Computed values

With r2SCAN+rVV10, we obtain for C4H10Al3FNO13P3 [P-1] a mean Bader basin volume (N) of 10.9 Å³, a mean Bader basin volume (H) of 5.7 Å³, a mean Bader basin volume (Al) of 3.4 Å³, a mean Bader basin volume (C) of 7.9 Å³, a mean Bader basin volume (P) of 2.7 Å³ and a mean Bader basin volume (O) of 17.1 Å³. With DFT (r2SCAN), we obtain for Zr5AuBi3 [P63/mcm] a nearest neighbours (Zr–Au) of 2.84 Å, a nearest neighbours (Zr–Zr) of 2.98 Å and a nearest neighbours (Zr–Bi) of 3.04 Å. With r2SCAN + SOC, we obtain for hole transport in Ag2CdSnS4 [Pc] (remark: The undoped crystal's own electrons and holes change the coefficient by 10 μV/K or more up to 10¹⁸ per cm³ at 900 K, and the second set's often at heavier doping and lower temperature too. Those values hang on the gap, and on giving electrons and holes the same relaxation time. r2SCAN usually makes a gap too narrow. HSE06 gives these bands a gap of 1.59 eV) a Seebeck coefficient at 600 K (doping 1e+18 per cm³) of 688 μV/K, a Seebeck coefficient at 600 K (doping 1e+19 per cm³) of 490 μV/K, a Seebeck coefficient at 600 K (doping 1e+20 per cm³) of 297 μV/K and a Seebeck coefficient at 600 K (doping 1e+21 per cm³) of 126 μV/K. With r2SCAN shifted to the HSE06 gap, we obtain for Rb2(HF)(BF4)F [Cm] a refractive index at long wavelengths of 1.37, an electronic permittivity of 1.88, a refractive index at 589 nm of 1.38, a birefringence at long wavelengths of 0.018, a birefringence at 589 nm of 0.018 and a Abbe number of 130. With r2SCAN+U, we obtain for Mn3Cr4CmO12 [Im-3] (T = 600 K) an isochoric heat capacity of 3.76 MJ/(m³ K) and a cubic forces at classical thermal displacements percent of harmonic of 20. With r2SCAN+rVV10, we obtain for CsMnP [P4/nmm] (at 600 K) a lattice thermal conductivity (a) of 2.2 W/(m K), a lattice thermal conductivity (b) of 2.2 W/(m K) and a lattice thermal conductivity (c) of 0.57 W/(m K). Calculations on RbAg3Ca4F12 [Im-3] with DFT (r2SCAN) yield an energy above hull of 56 meV/atom, a cohesive energy of 4.55 eV/atom and a density of 4.19 g/cm³. With r2SCAN+rVV10, we obtain for AmTe2O5Br [I4/mmm] a net magnetic moment of 0.00 μB/atom. With r2SCAN+rVV10, we obtain for C13H15N2O5PS [P-1] an energy above hull of 286 meV/atom, a cohesive energy of 4.79 eV/atom and a density of 1.57 g/cm³. Calculations on TlCdBr3 [Pnma] with r2SCAN+rVV10 yield a nearest neighbours (Cd–Br) of 2.68 Å and a nearest neighbours (Tl–Br) of 3.35 Å. Calculations on Pt2MoTeSe5 [Cm] with DFT-PBEsol yield a bulk modulus of 45 GPa. With DFT (r2SCAN), we obtain for Ba5Zn5Ga2 [C2/m] a volume of 33.1 Å³/atom. Calculations on FeCo3Ga4 [P4/mmm] with DFT (r2SCAN) yield a net magnetic moment of 0.01 μB/atom. Calculations on NaCuCrSe3 [P21/m] with DFT (r2SCAN) yield an electrons per atom (filled shells, Cu 3d) of 9.6, a band centre from the Fermi level (filled shells, Cu 3d) of -2.61 eV, an electrons per atom (filled shells, Cr 3d) of 4.8, a band centre from the Fermi level (filled shells, Cr 3d) of -2.07 eV, an electrons per atom (filled shells, Se 4p) of 4.7 and a band centre from the Fermi level (filled shells, Se 4p) of -2.79 eV. With DFT-PBEsol, we obtain for Cr5Fe3 [Cmmm] a net magnetic moment of 0.67 μB/atom. Calculations on Np2SnF11 [Ibam] with r2SCAN+U yield a resistivity times mean free path along worst axis of 955 ×10⁻¹⁶ Ω m² and a spin polarisation of current of 100 %. With HISS, we obtain for Ti4ZnInO2 [P-6m2] (under biaxial strain of -1.2% in the (10-10) plane) a density of states within about 0.2 eV of the Fermi level of 0.414 states/eV per atom, an energy relative to the unstrained cell of 4.027 meV/atom and a mean in-plane stress, positive in tension of -4.093 GPa. Calculations on Au5Cu [P4/mmm] with DFT (r2SCAN) yield a volume of 16.5 Å³/atom. Calculations on a selenium-on-silicon antisite in SiSe2 [I-42d] (in the growth regime where the defect forms most readily) with r2SCAN+rVV10 with HSE06 band edges yield a formation energy with Fermi level at valence band top (charge +2) of 0.72 eV, a formation energy with Fermi level at valence band top (charge +1) of 0.99 eV, a formation energy with Fermi level at valence band top (charge 0) of 1.57 eV, a formation energy with Fermi level at valence band top (charge -1) of 3.37 eV, a formation energy with Fermi level at valence band top (charge -2) of 5.78 eV and a formation energy with Fermi level at valence band top (charge -3) of 9.08 eV. Calculations on a mercury-on-cesium antisite in CsLiHgTe2 [I-4m2] with DD-RSH-CAM yield a transition level above valence band (+1/-1) of 0.62 eV and a transition level below conduction band (+1/-1) of 1.33 eV. With DFT-PBEsol, we obtain for Ga4PAs2Sb [P-42m] (remark: without LO-TO splitting) a highest zone-center phonon frequency of 323 cm-1. With r2SCAN+rVV10, we obtain for Cd(O2)Cl2 [C2/m] an electron mass (along b) of 4.6 m_e and an electron mass (along a) of 13 m_e. With DFT (r2SCAN), we obtain for ScOF [P21/c] a mean electron effective mass of 5.80 m_e. Calculations on LaFeBC [P4/nmm] with DFT (r2SCAN) yield a shear modulus of 61.7 GPa, a Young's modulus of 157 GPa, a Poisson ratio of 0.28, a density of 6.19 g/cm³, a hydrostatic bulk modulus of 116 GPa and a universal anisotropy index of 0.51. With DFT (r2SCAN), we obtain for orthorhombic LaScO3 a formation energy of -3.85 eV/atom. With r2SCAN+rVV10, we obtain for Co(CH4N2S)2(SCN)2 [P-1] an electron mass (at 9° from c) of 14 m_e and an electron mass (at 15° from the normal to the ac plane) of 48 m_e. With r2SCAN+U+rVV10, we obtain for CsWOBr4 [C2] an energy above hull of 34 meV/atom and a density of 5.31 g/cm³. With DFT (r2SCAN), we obtain for CaFe3O5 [Cmcm] a mean field temperature of 620 K, a Curie Weiss temperature of -450 K, a magnon bandwidth of 100 meV, a fastest magnon speed of 23 km/s and a slowest magnon speed of 10 km/s. With r2SCAN+rVV10, we obtain for C16H16N2 [Cc] a hole mass (at 2° from the normal to the bc plane) of 2.7 m_e and a hole mass (along b) of 50 m_e. With DFT (r2SCAN), we obtain for Ta2RhIrGe2 [Pm] an energy above hull of 0.0 meV/atom, a cohesive energy of 6.70 eV/atom, a density of 12.59 g/cm³ and a formation energy with spin-orbit coupling of -0.661 eV/atom. Measurements on unstrained SrRuO3 (Pnma) find a band gap of 0 eV (a metal, no gap). With DFT (LDA), we obtain for tetragonal SrRuO3 [I4/mcm] ([001] axis strained uniaxially by +2%) a theoretical band gap of 0.00 eV. Calculations on Zr2Co3Cu [P63/mmc] with DFT (r2SCAN) yield a width of hyperbolic range of 0.00 eV and a mean interband ε2 from 800 to 2500 nm of 49.